Sc6Ru3Pt2 in Immm; TM (remark: doubtful: it includes the strain energy of another functional's geometry); formation energy from the elements -0.67 eV/atom
MnFe3Rh12 in P4/mmm; r2SCAN; Mn magnetic moment -3.76 μ_B
K3Sb2Sc in Ibam; r2SCAN+rVV10; shear modulus 8.4 GPa; Young's modulus 21.4 GPa; Poisson's ratio σ 0.28; ρ_calc 2.87 g/cc; bulk modulus of elasticity 15.4 GPa; universal anisotropy index A^U 0.61
(10-1) AlC4N14NaOSi6 surface in P21; r2SCAN; surface energy σ 1.30 J/m^2
As2FePdSr in F222, +0.8% strain applied along the [001] axis; PET-OMat-S (machine-learned potential); volume 20.1 Å³/atom
AlCu2GaTe4 in I-4, T = 300 K; r2SCAN+rVV10; lattice heat conductivity 12 W/mK; isotope-pure lattice thermal conductivity (LTC) 12 W/mK; lattice thermal conductivity at a crystallite size of 100 nm 4.6 W/mK; lattice thermal diffusivity 8.3 mm²/s; CV/V 1.46 MJ/(m³ K); heat-capacity-weighted anharmonic linewidth-to-frequency ratio in percent 0.98
AgAl3Ca2 in P63/mmc; r2SCAN; principal EFG component Vzz at the Ca site 0.45 ×10²¹ V/m²; EFG asymmetry (Ca) 0.00; size of the Ca NMR quadrupolar coupling CQ 0.448 MHz; highest zero-field quadrupole resonance frequency of the Ca nuclei 0.096 MHz; principal EFG component Vzz at the Ag site -0.54 ×10²¹ V/m²; EFG asymmetry (Ag) 0.00
Ba2O6RhSb in Fm-3m; r2SCAN; K0 158 GPa
Fm-3m La(111) on R-3m PdCoO2(0001); r2SCAN+rVV10; separation work 5.48 J/m^2; d_min (film–substrate) 2.25 angstrom; contact potential difference (CPD) -4.51 eV
C6H18O6OsP3S6 in C2/c; r2SCAN+rVV10; formation energy from the elements -0.51 eV/atom
Ca3Ge4Ir2 in C2/m; r2SCAN; K0 77 GPa
Co2VGa in Fm-3m; r2SCAN+D3; spin moment at the Co site 1.10 μ_B; spin moment at the V site 0.02 μ_B
CrB-type niobium monoboride; r2SCAN; total magnetic moment per atom 0.00 Bohr magnetons per atom
CuGa2 contact on Si(111); r2SCAN; γ_int 0.69 J/m^2
AsGe2S2 in C2/m; r2SCAN+SOC (remark: The undoped crystal's own electrons and holes change the coefficient by 10 μV/K or more up to 10²¹ per cm³ at 300 K, up to 10²¹ at 600 K and up to 10²¹ at 900 K, and the second set's often at heavier doping and lower temperature too. Those values hang on the overlap, and on giving electrons and holes the same relaxation time. r2SCAN can close a real gap. HSE06 gives these bands no gap); largest principal value of the undoped σ/τ tensor at 300 K 230 ×10¹⁸ per Ω m s; largest principal value of the undoped σ/τ tensor at 600 K 230 ×10¹⁸ per Ω m s; largest principal value of the undoped σ/τ tensor at 900 K 220 ×10¹⁸ per Ω m s; undoped electrical conductivity normalised by relaxation time τ (second principal axis, 300 K) 130 ×10¹⁸ per Ω m s; undoped electrical conductivity normalised by relaxation time τ (second principal axis, 600 K) 130 ×10¹⁸ per Ω m s; undoped electrical conductivity normalised by relaxation time τ (second principal axis, 900 K) 130 ×10¹⁸ per Ω m s
K3Np2Te6Y in C2/m; r2SCAN+rVV10; me*[010] 0.47 m0; electron effective mass in a direction tilted 2 degrees from the a axis 0.55 m0; me* (2° from c*) 0.78 m0
Ag5In2Cl12 in C2/m; r2SCAN+rVV10; rms displacement of Cl along the a axis at 298 K 0.173 angstrom; Cl rms displacement from equilibrium along b, ⟨u_b²⟩^(1/2), at 298 K 0.157 angstrom; rms displacement of Cl along c at 298 K 0.173 angstrom
C3H5NS2 in P-1; rVV10; mh* (harmonic average over directions) 1.260 m0
AuSTl in Pbca, temperature: 300; Boltzmann equation in PET-MAD, on a structure that the potential relaxed and DFT didn't; MLIP-BTE average phonon linewidth normalized by frequency at 300 K 9.20 %
HgSe3TeZn3 in Pmm2; PBEsol; formation energy from the elements -0.47 eV/atom
In3ScSe6 in R3; r2SCAN; formation energy from the elements -0.95 eV/atom
oP10-iron tetraboride; r2SCAN (remark: the magnetic order is undecided); total magnetic moment per atom 0.04 Bohr magnetons per atom
BF5Zn in C2/c; a hybrid's calculation of manganese's light (HSE06 ΔSCF on r2SCAN+U's structure, scaled to measurement); Mn²⁺ emission energy 2.136 eV
zinc-blende GeSi in F-43m, pair made of a Ge vacancy defect and P replacing Si, ordered arrangement of the alloy atoms; HSE06 (remark: P_Si–v_Ge(-1) can rearrange into a lower defect; P_Si(+1) can rearrange into a lower defect; v_Ge(-2) can rearrange into a lower defect); association energy (positive means attraction) for P(Si)• + Vac(Ge)′′ -> (P(Si)–Vac(Ge))′ 1.58 eV